crystal & symmetry & system & experiment & method & remark & result \\
\hline
SrLi$_2$GeS$_4$ & I-42m & substitutional F impurity at the S site & - & r²SCAN with HSE06 band edges & - & ZPL energy for hole capture by the -1 charge state 1.93 eV; d$_{FC}$ (hole capture, initial charge state -1) 0.89 eV; average phonon energy for hole capture in charge state -1 32 meV; lower bound to the Huang-Rhys S factor for hole capture at a centre in charge state -1 27.4; crossing-point barrier for nonradiative multiphonon hole capture by the center in charge state -1 0.31 eV; peak emission energy E$_{em}$ for hole capture at charge -1 (if radiative) 1.05 eV \\
bct indium metal & - & - & volume 25.49 Å³/atom (diffraction) & MS2 & - & atomic volume 25.5 Å³/atom \\
TiBi$_2$CaO$_6$ & R3 & - & - & HSE06 hybrid DFT & - & computed smallest direct gap 4.16 eV; computed band gap in the presence of spin-orbit coupling 3.50 eV; computed lowest direct bandgap including spin-orbit interaction 3.54 eV \\
AgBaSF & P4/nmm & S antisite on the F site & - & r²SCAN with HSE06 band edges & further charges may be stable & number of unpaired electrons (q = 0) 1; number of unpaired electrons (q = -1) 0.00 \\
CdSe$_2$O$_5$ & C2/c & - & CdSe2O5 (phase not stated): formation enthalpy -827.7 kJ/mol (298 K, approximate, derived from dissolution enthalpy, acid solution calorimetry) & r²SCAN+rVV10 & - & enthalpy of formation -1.02 eV atom⁻¹ \\
LiVO$_8$I$_2$ & P2$_1$/c & - & - & r²SCAN with spin–orbit coupling & - & r²SCAN energy gap with spin-orbit interaction 3.04 eV \\
RuTiSi & Pnma & - & - & r2SCAN meta-GGA & - & Δa/a (%) per 1% ΔV/V 0.50; relative change in lattice constant b (%) for a volume expansion of 1% 0.40; percentage lattice strain Δc/c at 1% volume dilatation 0.10 \\
TiCrAlO$_6$ & P4$_2$nm & - & - & r²SCAN+U & - & ħω_p 0.30 eV; rms Fermi velocity ⟨v_F²⟩^(1/2) 0.93 ×10⁵ m/s; ρ·λ 559 ×10⁻¹⁶ Ω m²; min. plasma freq. 0.27 eV; largest intraband plasma frequency 0.32 eV; ρ$_{0λ}$ along the best axis 505 ×10⁻¹⁶ Ω m² \\